Calculated properties

| compound | space group | system | theory | remark | result | measured |
|---|---|---|---|---|---|---|
| C2H4Sb4 | P21/c, monoclinic | -2% biaxial strain parallel to (010) | r2SCAN+D3(BJ) | - | density of states within about 0.4 eV of the Fermi level 0.140 states/eV per atom; energy relative to the unstrained cell 2.830 meV/atom; mean in-plane stress, positive in tension -1.318 GPa | - |
| CdZn2STe2 | Imm2, orthorhombic | - | DFT-r2SCAN | - | volume 27.4 Å³/atom | - |
| PtScF6 | P-1, triclinic | - | DFT-r2SCAN | - | gap slope with pressure -10.9 meV/GPa; calculated gap slope with log volume 0.22 eV; calculated least direct gap slope with log volume 0.22 eV; log moment slope with log volume -0.02; hydrostatic bulk modulus 20.5 GPa | - |
| K8O4Br | C2/m, monoclinic | - | r2SCAN+rVV10 | - | energy of formation -1.23 eV/atom | - |
| La2Ni4AlSi3 | P-4m2, tetragonal | - | DFT-r2SCAN | metallic, and in good metals electrons carry most of the heat | bulk over shear modulus 2.33; longitudinal sound speed 5.57 km/s; transverse sound speed 2.91 km/s; mean sound speed 3.26 km/s; Debye temperature 382 K; minimum lattice thermal conductivity 0.98 W/(m K) | - |
| bismuth telluroiodide | P3m1, trigonal | - | HSEsol | of the electrons alone, at long wavelengths | refractive index 3.25; birefringence 0.791 | - |
| cubic perovskite calcium zirconate | - | - | vdW-DF3-opt2 | - | volume 13.9 Å³/atom | volume = 12.99 Å³/atom (diffraction) |
| Ti3VC2P2 | P-6m2 | P-6m2 order with 20% unlike pairs | PET-OMat-S (machine-learned potential) | - | bulk modulus 188 GPa | - |
| Ag(111) deposited on La-terminated La2SiO5(010) | - | - | r2SCAN+rVV10 | - | spacing 2.42 Å | - |
| Sn2SbO6 | P42/mnm, tetragonal | - | DFT-r2SCAN | - | nearest neighbours (Sn–O) 2.08 Å; nearest neighbours (Sb–O) 2.09 Å | - |
| RuZr2N | Immm, orthorhombic | - | DFT-PBEsol | - | volume 15.7 Å³/atom | - |
| In6NP4As | P3m1, trigonal | at a pressure of 1 GPa | DFT-r2SCAN | - | lattice constant a 4.078 Å; lattice constant c 20.07 Å; density 5.180 g/cm³; mean distance to the nearest neighbour 2.458 Å; shortest distance from In to its first shell of neighbours 2.168 Å; longest distance from In to its first shell of neighbours 2.627 Å | - |
| Pd5PtAg4 | P4/mmm, tetragonal | - | DFT-r2SCAN | - | elastic constant (C11) 236 GPa; elastic constant (C12) 90.1 GPa; elastic constant (C13) 133 GPa; elastic constant (C33) 190 GPa; elastic constant (C44) 69.2 GPa; elastic constant (C66) 27.9 GPa | - |
| alpha-manganese tetrafluoride | - | - | DFT-HSE06 | - | electronic permittivity 2.71; refractive index 1.65; birefringence 0.094; reflectance below the gap 0.059; electronic polarisability 5.21 Å³ per formula unit | - |
| CrSeS | R3m | - | r2SCAN+rVV10 | - | mean Bader basin volume (Cr) 9.5 Å³; mean Bader basin volume (Se) 25.8 Å³; mean Bader basin volume (S) 23.3 Å³ | - |
| Na4PbGe2S6 | C2, monoclinic | - | r2SCAN shifted to the HSE06 gap | - | onset of direct absorption at 1 per μm 2.89 eV; calculated onset above band gap 0.09 eV; onset of direct absorption at 10 per μm 3.49 eV; direct absorption at 589 nm 0.00 per μm; efficiency of an ideal solar cell 0.5 μm thick by direct absorption 5.6 % | - |
| LiCaAsO4 | Cmcm | - | DFT-r2SCAN | - | energy of formation -2.31 eV/atom | - |
| Cu3VS2Te2 | Cmm2 | - | r2SCAN+rVV10 | - | calculated smallest direct gap 1.100 eV | - |
| Sr8Ca7CrO16 | P-1, triclinic | - | r2SCAN0 | - | calculated band gap 4.60 eV | - |
| YInS2 | R-3m, rhombohedral | - | SevenNet-l3i5 (machine-learned potential) | - | shear modulus (Hill average) 13.14 GPa; Young's modulus (Hill average) 35.12 GPa; elastic constant C11 63.46 GPa; elastic constant C12 20.89 GPa; elastic constant C13 23.26 GPa; elastic constant C33 61.43 GPa | - |
| Fe7Co2 | P-3m1, trigonal | (0001) surface plane, d_slab = 14.6 Å | DFT-PBEsol | - | work function 4.04 eV | - |
| Ba9Bi3N2 | P-3m1, trigonal | - | r2SCAN+rVV10 | - | bulk modulus 29 GPa | - |
| α-quartz silica | P3221, trigonal | [1-100]–[0001] shear strain: +6.75% | HSE06+BSE | - | binding energy of the lowest direct exciton 1.200 eV; refractive index at 589 nm with excitons 1.600 | unstrained SiO2 (quartz, P3121): refractive index = 1.553 (at 589.3 nm, 293 K); unstrained SiO2 (α-quartz, P3121): exciton binding energy = 0.6 eV (single crystal, approximate, absorption edge minus first exciton peak) |
| Ca9Zn(AsO4)6(O2) | P1, triclinic | - | DFT-HSE06 | - | calculated band gap 4.22 eV | - |